Simulation summary

formula	space group	case	measured	functional	remark	theoretical band gap [eV]
CaPtP	P-6m2	-	-	HSE06	-	0.00
Co3Pt2Al3	R-3m	on the lattice of Co3Pt2Ni3	-	HSE06	-	0.00
ZnMoN2	P-6m2	-	-	HSE06	-	0.47
NiGeTe4	P2/m	-	-	HSE06	-	0.00
GeHfO3	R3m	-	-	HSE06	-	4.76
PtCu2Al	Pmm2	-	-	HSE06	-	0.00
Mg2Sc2Ta	I4/mmm	-	-	HSE06	-	0.00
Na3POS3	Cmc21	-	-	HSE06	-	4.08
Nd3NS3	Pnma	-	-	HSE06	4f levels left out	2.06
BiSbSeBr	R-3m	-	-	r2SCAN+rVV10	without spin-orbit coupling	0.33
VTaCTe2	P3m1	on the lattice of VTaCSe2	-	rev-vdW-DF2	-	0.00
MoCoRhAl3	P4/mmm	1 + 1 superlattice	-	MGGAC	-	0.00
Ca3Sb	Cmcm	-	-	r2SCAN	-	0.00
Ba2CuTaO6	Fm-3m	-	-	GW (G0W0 from r2SCAN)	-	1.66
Cs2CuI8	P-1	-	-	HSE06	-	1.18
Li3Fe3O8	C2/m	-	-	HSE06	-	1.51
ZnHfN2	R-3m	-	-	HSE06	-	2.25
C6H5I2N	P212121	-1% biaxial strain in the (010) plane	-	HSE06+D3(BJ)	-	3.79
MoN2	P-6m2	+1.5% biaxial strain in the (0001) plane	-	PBEsol	-	0.88
SrCa2F6	P-31m	-	-	HSE06	-	8.85
alpha-HIO3	-	-	-	HSE06	-	4.46
scheelite-type CaMoO4	-	-	band gap = 3.87 eV (powder, optical band gap)	r2SCAN+rVV10	-	3.78
Tl3VO4	Imm2	-	-	r2SCAN	-	2.81
Mg9In2O12	C2/m	-	-	r2SCAN	-	2.80
MgIr2CoC	P4/mmm	-	-	LDA	-	0.00
In4GaPAs4	R3m	-	-	HISS	-	0.94
V5Mg	Cmmm	on the lattice of V5Al	-	r2SCAN	-	0.00
Mo6SbAs	Pm-3	-	-	PBEsol	-	0.00
FrCsAgScCl6	F-43m	-	-	HSE06	-	4.92
Cu0.625Ni0.375WO4	P2/c	random solid solution	-	HSE06	-	3.27
Ba7In2Se6F8	C2/m	-	-	HSE06	-	2.17
NiPd3Cu2	Cmmm	-	-	r2SCAN	-	0.00